DFT results

| Formula | Symmetry | Case | Functional | Remark | Theoretical band gap [eV] | lab value |
|---|---|---|---|---|---|---|
| BAl$_{2}$N$_{3}$ | Cmc2$_{1}$ | - | HSE06 | - | 6.05 | - |
| NiZrSnS$_{3}$ | Cmcm | - | HSE06 | - | 0.31 | - |
| NiAs-type vanadium(II) sulfide | P6$_{3}$/mmc | at 10 GPa | LDA | - | 0.00 | - |
| hexagonal iron monogermanide | - | -1.2% [1$\bar{1}$00] uniaxial strain | rev-vdW-DF2 | - | 0.00 | unstrained FeGe (hexagonal kagome (CoSn type), P6/mmm): band gap = 0 eV (metallic, no gap) |
| AlSi$_{3}$C$_{3}$N | P3m1 | - | HSE06 | - | 3.01 | - |
| ZrTeS4 | Pmn21 | - | r²SCAN+rVV10 | - | 1.33 | - |
| Pb4V2O4(Se2O5)(SeO3)4 | Fdd2 | on the r2SCAN structure | CAM-B3LYP | - | 6.63 | - |
| ordered Ta$_{0.75}$Nb$_{0.25}$ | Cmcm | sheared by +3.38% between the [001] and [100] axes | HSE06 | - | 0.00 | - |
| Zn$_{2}$CrN$_{3}$ | Cmc2$_{1}$ | - | HSE06 | - | 1.18 | - |
| antifluorite dimagnesium germanide | - | +2% [001] uniaxial strain | HSE06 | - | 0.47 | unstrained Mg2Ge (Fm-3m): band gap = 0.57 eV (0 K, indirect) |
| Cu$_{3}$VS$_{2}$Se$_{2}$ | Cmm2 | - | PBEsol | - | 0.86 | - |
| BaCu2Si2O7 | Pnma | - | HSE06 | - | 4.23 | - |
| KMnPuSe$_{3}$ | Cmcm | - | HSE06 | - | 2.53 | - |
| ZnAlON | P3m1 | - | HSE06 | - | 3.83 | - |
| YMoN2 | Pnma | - | HSE06 | - | 0.00 | - |
| Pd$_{3}$CuIn$_{2}$ | P4/mmm | - | rev-vdW-DF2 | - | 0.00 | - |
| Na$_{2}$Ti$_{2}$As$_{2}$O | I4/mmm | - | r²SCAN | - | 0.18 | - |
| K$_{4}$InO$_{3}$ | P$\bar{1}$ | - | HSE06 | - | 2.64 | - |
| Zr$_{8}$Sn | I4/mmm | - | HSE06 | - | 0.00 | - |
| skutterudite iridium triarsenide | - | - | PBE+D3 | - | 0.16 | - |
| Mn2FeAs | F-43m | +3% biaxial strain in the (110) plane | PBEsol+DMFT | - | 0.00 | - |
| NdZn3P3 | P63/mmc | - | HSE06 | 4f levels left out | 0.61 | - |
| CsNa$_{2}$BSeS$_{2}$ | Pmmn | - | r²SCAN+rVV10 | - | 2.58 | - |
| disodium tetraselenide | I$\bar{4}$2d | - | r²SCAN+rVV10 | - | 1.48 | - |
| B1 calcium polonide | - | - | HSE06 | - | 2.07 | - |
| CaGe$_{3}$Se$_{4}$ | Pm | - | B3LYP | - | 1.85 | - |
| Ba2CaCr2O6 | I4/mmm | - | HSE06 | - | 2.12 | - |
| Hf$_{3}$Rh$_{2}$Pt | P4/mmm | - | HSE06 | - | 0.00 | - |
| Cs$_{2}$MnF$_{5}$ | P4/mmm | - | HISS | - | 5.48 | - |
| PdVTe$_{6}$ | P$\bar{1}$ | - | HSE06 | - | 0.00 | - |
| InGaNAs | R3m | (0001)-plane biaxial strain: -1% | PBEsol | - | 0.00 | - |
| VSbF$_{2}$ | C2/m | - | HSE06 | - | 0.00 | - |